We ran DFT (PBE) on AlB3N4 [P-43m, cubic] and found that its total (electronic + ionic) dielectric constant is 8.8.
When Nb2ZrO6F2 [Cm, monoclinic] is calculated with r2SCAN+rVV10, the total (electronic + ionic) dielectric constant is 26.0.
In the lab, unstrained BaO (Fm-3m) shows a static permittivity of 34 (dielectric measurement up to radio frequencies). When NiAs-type barium oxide [P63/mmc, hexagonal] ((0001) biaxial strain, ε_∥ = +1%, ε_⊥ = 0) is calculated with DFT (PBE) (remark: doubtful), the total (electronic + ionic) dielectric constant is 35.5.
We ran DFT (PBE) on LuSiGeNbO8 [I-4m2, tetragonal] and found that its total (electronic + ionic) dielectric constant is 17.3.
When ordered Na0.5Li0.5Cl [R-3m, rhombohedral] is calculated with DFT (PBE), the total (electronic + ionic) dielectric constant is 11.8.
We ran DFT (r2SCAN) on Li2GeSe3 [Cmc21] and found that its total (electronic + ionic) dielectric constant is 7.7.
In experiments on Na0.5Bi0.5TiO3 (rhombohedral perovskite, R3c), the static permittivity is 150 (ceramic, 10 K, IR and THz spectroscopy). When sodium bismuth titanate [R3, rhombohedral] is calculated with hybrid DFT (HSE06), the total (electronic + ionic) dielectric constant is 98.3.
As measured, unstrained Ba2MgWO6 (complex perovskite, Fm-3m) has a static permittivity of 19 (at microwave frequency). When double perovskite barium magnesium tungstate [Fm-3m, cubic] (-4.5% strain along the [001] axis, no transverse cell relaxation) is calculated with DFT (PBE), the total (electronic + ionic) dielectric constant is 20.9.
When alpha-BaZrP2O8 [C2/m, monoclinic] is calculated with DFT (r2SCAN), the total (electronic + ionic) dielectric constant is 13.6.
We ran DFT (PBE) on MgSrH4 [Cmc21, orthorhombic] and found that its total (electronic + ionic) dielectric constant is 13.2.
When TiHgK2O4 [Amm2, orthorhombic] is calculated with DFT (r2SCAN), the total (electronic + ionic) dielectric constant is 15.2.
We ran DFT (r2SCAN) on potassium tetrafluoroaluminate [Pnma, orthorhombic] and found that its total (electronic + ionic) dielectric constant is 5.0.